RbPbSb (P6₃mc)
functional: r2SCAN+rVV10
E_hull: 0.0 meV atom⁻¹
crystal binding energy relative to isolated atoms: 2.66 eV per atom
theoretical density: 5.78 g/cm³
formation energy per atom including spin-orbit coupling: -0.410 eV per atom

Sm₂O₂(CN₂) (P3̄m1), samarium self-interstitial, growth conditions giving the lowest defect formation energy
functional: r2SCAN with HSE06 band edges
remark: further charges may be stable
defect formation energy ΔH_D,q (q = +3, E_F = E_V): -3.52 eV
defect formation energy ΔH_D,q (q = +2, E_F = E_V): -0.80 eV
defect formation energy ΔH_D,q (q = +1, E_F = E_V): 1.93 eV
defect formation energy ΔH_D,q (q = 0, E_F = E_V): 5.60 eV
defect formation energy ΔH_D,q (q = -1, E_F = E_V): 9.80 eV
defect formation energy ΔH_D,q (q = -2, E_F = E_V): 14.25 eV

BaC₃P₃O₉NH₁₀ (P1̄), (110) facet
functional: r²SCAN
surface energy: 0.3 J m⁻²

WNbC₂ (Pmm2)
functional: GGA-PBEsol
N(E) within ~0.2 eV of E_F: 0.617 states/eV per atom
average v_F: 3.686 10⁵ m/s

SrLa3P4 (P2/c)
functional: r2SCAN+rVV10
nearest-neighbour La–P distance: 2.96 angstrom
nearest-neighbour Sr–P distance: 3.09 angstrom

K₃NaLuTaO₆ (C2)
functional: r2SCANh
total magnetic moment per atom: 0.0 μB/atom

C₆H₁₂N₂O₇Te (P1̄)
functional: r2SCAN+rVV10
mean atoms-in-molecules (AIM) charge on C: 0.43 e
mean atoms-in-molecules (AIM) charge on H: 0.44 e
mean atoms-in-molecules (AIM) charge on O: -1.25 e
mean atoms-in-molecules (AIM) charge on N: -1.33 e
mean atoms-in-molecules (AIM) charge on Te: 3.50 e

SiC (Amm2)
functional: DFT-LDA
atomic volume: 11 Å³ per atom
measured: SiC (R3m): volume 10.35 Å³/atom (diffraction)